At the r2SCANh level, Cu2MgSiS4 (Pmn21) shows a cell volume per atom of 18.7 Å³ per atom. Experimentally, Cu2MgSiS4 (Pmn21) has a volume of 18.83 Å³/atom (293 K, diffraction). At the r²SCAN level, trigonal lithium actinium plutonium oxide (LiAcPuO6) (P312, No. 149) shows a cell volume per atom of 14.7 Å³ per atom. At the r²SCAN level, orthorhombic Sc3Ni2Os4 intermetallic (Cmcm, No. 63) shows a cell volume per atom of 15.6 Å³ per atom. At the r2SCAN+rVV10 level, LiCuGa2Se2S2 (C2) shows a cell volume per atom of 20.4 Å³ per atom. According to PBEsol0, Rb2PdH6 (Fm-3m) has a cell volume per atom of 16.7 Å³ per atom. At the MACE-MPA-0+D3(BJ) (machine-learned potential) level, monoclinic C34H24Se2 (C2/c, No. 15) (remark: doubtful: it relaxed to a cell whose proportions differ from the given one's by over 8%) shows a cell volume per atom of 10.7 Å³ per atom. According to r2SCAN+rVV10, hexagonal rubidium gadolinium selenide (RbGdSe2) (P63/mmc, No. 194) has a cell volume per atom of 30.7 Å³ per atom. Measurements on RbGdSe2 (R-3m) find a volume of 30.84 Å³/atom (153 K, diffraction). At the r²SCAN level, rhombohedral scandium zinc aluminum oxide (ScZn3AlO6) (R3m, No. 160) ((11-20) plane strained biaxially by -1.5%) shows a cell volume per atom of 11.1 Å³ per atom. According to r²SCAN, Y2Pt5Cu2Ga (P4/mbm) has a cell volume per atom of 16.6 Å³ per atom. At the r2SCAN+D3(BJ) level, triclinic platinum tantalum telluride (PtTa2Te6) (P-1, No. 2) shows a cell volume per atom of 27.1 Å³ per atom. At the PBE level, monoclinic BBr3O7Pb7 (C2/c, No. 15) (remark: it relaxed far from the starting structure) shows a cell volume per atom of 23.2 Å³ per atom. Measurements on BBr3O7Pb7 (C2/c) find a volume of 21.17 Å³/atom (293 K, diffraction). At the rev-vdW-DF2 level, rhombohedral BrCaPSr (R3m, No. 160) shows a cell volume per atom of 28.9 Å³ per atom. At the r²SCAN level, trigonal Zn3HfRh8 intermetallic (P3m1, No. 156) shows a cell volume per atom of 15.2 Å³ per atom. At the GFN1-xTB (tight binding) level, tetragonal Ge3Si5 (P-4m2, No. 115) shows a cell volume per atom of 22.8 Å³ per atom. At the HSEsol level, triclinic Cu16Ga15InS16Te16 (P1, No. 1) shows a cell volume per atom of 22.3 Å³ per atom. According to r2SCAN+rVV10, tetragonal V3Mn2Ru intermetallic (P4/mmm, No. 123) has a cell volume per atom of 13.2 Å³ per atom.